DFT results

Task: estimate the SevenNet-0 (machine-learned potential) result for Hf4CN (P2/c).
Answer: lowest optical phonon at the zone centre (negative if imaginary) 53.36 cm⁻¹

Q: What does DFT (PBEsol) give for CaMg2N2 (calcium magnesium nitride) (P-3m1)?
A: The lowest optical phonon at the zone centre (negative if imaginary) is 185.1 cm⁻¹.

Q: What does DFT (PBE) give for AlBP2 (P3m1)?
A: The lowest optical phonon at the zone centre (negative if imaginary) is 129.3 cm⁻¹.

Q: What does DFT (PBEsol) give for anti-NiAs-type niobium mononitride (+1% equibiaxial strain in (0001))?
A: The lowest optical phonon at the zone centre (negative if imaginary) is 168.9 cm⁻¹, the resistivity from phonons at 300 K (in the basal plane) is 16.23 μΩ cm, the resistivity from phonons at 300 K (along c) is 13.06 μΩ cm, the electron-phonon coupling constant λ is 0.200 and the electrons' mean free path at 300 K is 14.50 nm.
Experimentally, unstrained NbN (cubic, Fm-3m) has a resistivity of 58 μΩ cm. Experimentally, unstrained NbN (phase not stated) has an electron–phonon coupling constant of 0.95 (femtosecond pump-probe reflectivity).

Q: What does DFT (PBE) give for antiperovskite Sc3InN (Pm-3m)?
A: The lowest optical phonon at the zone centre (negative if imaginary) is 146.6 cm⁻¹.

Q: What does PET-OMat-S (machine-learned potential) give for HfZr2C (P63/mmc)?
A: The lowest optical phonon at the zone centre (negative if imaginary) is 42.20 cm⁻¹.

Task: estimate the DFT (PBEsol) result for Rb2SiF6 (rubidium fluosilicate) (Fm-3m).
Answer: lowest optical phonon at the zone centre (negative if imaginary) 68.47 cm⁻¹

Q: What does PET-OMAD-S (machine-learned potential) give for hexagonal close-packed metallic lithium?
A: The lowest optical phonon at the zone centre (negative if imaginary) is 126.2 cm⁻¹.

Task: estimate the DFT (r2SCAN) result for CaCuO2 (P4/mmm) (at 10 GPa).
Answer: lowest optical phonon at the zone centre (negative if imaginary) 173.9 cm⁻¹

Task: estimate the DFT (PBEsol) result for cubic sodium zinc fluoride.
Answer: lowest optical phonon at the zone centre (negative if imaginary) -82.77 cm⁻¹, mean electronic relative permittivity 2.259, long-wavelength refractive index (mean over directions) 1.503 and birefringence (extraordinary less ordinary index) 0.000
In the lab, NaZnF3 (Pnma) shows a refractive index of 1.44 (powder, at 589 nm, grain immersion in white light).

Q: What does PET-OMAD-S+D3(BJ) (machine-learned potential) give for MgZnSe2 (P63mc)?
A: The lowest optical phonon at the zone centre (negative if imaginary) is 30.99 cm⁻¹, the mean lattice thermal conductivity at 300 K is 8.095 W/(m K), the lattice thermal conductivity across the c axis at 300 K is 8.782 W/(m K), the lattice thermal conductivity along the c axis at 300 K is 6.720 W/(m K) and the mean lattice thermal conductivity at 300 K with a single isotope of each element is 8.413 W/(m K).

Q: What does optB88-vdW give for SnPdMgCu (F-43m)?
A: The lowest optical phonon at the zone centre (negative if imaginary) is 78.51 cm⁻¹.